Computed values

Task: estimate the revPBE+D3 result for rutile cobalt difluoride (remark: D3 may have made this false).
Answer: spin moment of Co 2.53 μB
Experiment gives CoF2 (P42/mnm) an ordered moment of 2.57 μB (for Co, at a low temperature).